HSE gives Li$_{2}$P$_{2}$S$_{6}$ (No. 12) a calculated bandgap of 2.8 eV.
When NaAsS2 (P21/c) is measured, the band gap is 2.23 eV. r2SCAN+rVV10 predicts that NaAsS2 (P21/c) has a calculated bandgap of 1.6 eV.